DFT results

Sr3CuPtO6 [C2/c], at T = 600 K | r2SCAN meta-GGA | phonon thermal conductivity in the a direction inside one 100 nm grain: 2.5 W m-1 K-1 | single-grain lattice thermal conductivity κ_l (b axis, 100 nm grain): 1.7 W m-1 K-1 | κ_L along c in a single 100 nm grain: 2.6 W m-1 K-1
Y2CoNiZn [Imm2] | r²SCAN+SOC | anisotropy constant K: 0.15 MJ/m³
a-Al0.8B0.2O0.91N0.39–GaN interface | r2SCAN meta-GGA (remark: a learned potential made the glass) | mass density of the insulator: 2.71 g cm⁻³ | ion-clamped dielectric constant of the insulator: 2.94
LiLu2OsO6 [P21/c] | r2SCAN meta-GGA | main component V_zz of the EFG tensor at Li: 0.065 ×10²¹ V/m² | quadrupole asymmetry parameter for lithium: 0.48 | unsigned quadrupole coupling constant (QCC) of Li: 0.063 MHz | highest-frequency Li NQR line: 0.033 MHz | main component V_zz of the EFG tensor at Lu: -21.4 ×10²¹ V/m² | quadrupole asymmetry parameter for lutetium: 0.81
geikielite (MgTiO3) [R-3], Ti_Mg defect | r²SCAN with HSE06 band edges (remark: further charges may be stable) | E(2+/1+) - E_VBM: 3.93 eV | E_CBM - E(2+/1+): 1.38 eV | E(1+/0) - E_VBM: 4.33 eV | E_CBM - E(1+/0): 0.98 eV | E(0/1-) - E_VBM: 4.59 eV
BaCu2HfS4 [I222], on the lattice of BaCu2HfSe4 | DD-r²SCANH | theoretical minimum vertical band gap: 3.334 eV
Rh2Al5 [P63/mmc], (0001) surface, ending in Al over 3 Al and, on the other side, ending in 3 Al over Rh4Al3 | r2SCAN meta-GGA | γ_avg: 1.49 J/m2 | average isotropic surface stress (positive = tensile): 0.7 N/m
CsCr3F9 [P6/mmm] | r²SCAN+U | electronic density of states at the Fermi level N(E_F): 0.10 per eV per atom
La4Al [C2/m] | r2SCAN meta-GGA | theoretical bandgap energy: 0.00 eV
ZrMo2O8 [C2/m], V_O defect, site multiplicity 4, Wyckoff letter i, coordinates 0.16, 0, 0.28 | DD-RSH-CAM (remark: further charges may be stable) | emission linewidth at 300 K for hole capture by the +1 charge state: 0.86 eV
o-P2O5 | r2SCAN meta-GGA | rms displacement u_rms of P along [100] at T = 298 K: 0.079 Å | b-axis RMS displacement of P at 298 K: 0.080 Å | rms displacement of P along c at 298 K: 0.101 Å | rms displacement u_rms of O along [100] at T = 298 K: 0.111 Å | b-axis RMS displacement of O at 298 K: 0.116 Å | rms displacement of O along c at 298 K: 0.118 Å
OsRuP4 [P2/m] | SevenNet-0 (machine-learned potential) | E_f: -0.58 eV/atom
CoPt3 [P4/nmm] | DFT-LDA (remark: doubtful) | highest spin magnetic moment among all atomic sites: 1.758 μ_B [expt.: CoPt3 (Pm-3m): ordered moment 1.64 μB (for Co, polarized neutron diffraction)]
TiNbMo3Al3 [Pmm2], shear strain of +4.5% between the [100] and [001] directions | DFT (PBEsol) | electronic DOS in a window of about ±0.2 eV centered on the Fermi energy: 0.667 states/eV per atom | E_strained − E_unstrained: 12.71 meV/atom | shear stress σ_s: 5.798 GPa
LaMg3P3 [R-3] | HSE06 hybrid DFT | theoretical bandgap energy: 1.81 eV
LaPTe [Pnma] | r²SCAN+rVV10 | Fermi-level DOS including spin-orbit effects: 0.06 per eV per atom